Task: estimate the DFT-r2SCAN result for orthorhombic iodine.
Answer: r2SCAN gap without the coupling 1.15 eV
Experimentally, it has a band gap of 1.3 eV.

Task: estimate the DFT-r2SCAN result for RbHgRhCl6 (P312).
Answer: r2SCAN gap without the coupling 2.29 eV

Task: estimate the DFT-r2SCAN result for Rb2HgB9Se9 (P-1).
Answer: r2SCAN gap without the coupling 2.28 eV

Task: estimate the DFT-r2SCAN result for NaBa3SbO6 (R-3c).
Answer: r2SCAN gap without the coupling 3.71 eV

Task: estimate the DFT-r2SCAN result for Ca5Cu2N4 (P4/ncc).
Answer: r2SCAN gap without the coupling 0.54 eV

Q: What does DFT-r2SCAN give for C17H20Br2O (P21)?
A: The r2SCAN gap without the coupling is 2.66 eV.

Task: estimate the DFT-r2SCAN result for CsBa2I5 (Immm).
Answer: r2SCAN gap without the coupling 3.50 eV

Q: What does DFT-r2SCAN give for aluminum vanadate (I-4)?
A: The r2SCAN gap without the coupling is 3.82 eV.

Task: estimate the DFT-r2SCAN result for TlAs4O6Br (P6/mmm).
Answer: r2SCAN gap without the coupling 3.73 eV

Task: estimate the DFT-r2SCAN result for ScGaO3 (Pnma).
Answer: r2SCAN gap without the coupling 5.20 eV

Q: What does DFT-r2SCAN give for Ca2ZnP2 (P63/mmc)?
A: The r2SCAN gap without the coupling is 0.82 eV.

Q: What does DFT-r2SCAN give for RbNa2NbO4 (I-42m)?
A: The r2SCAN gap without the coupling is 4.77 eV.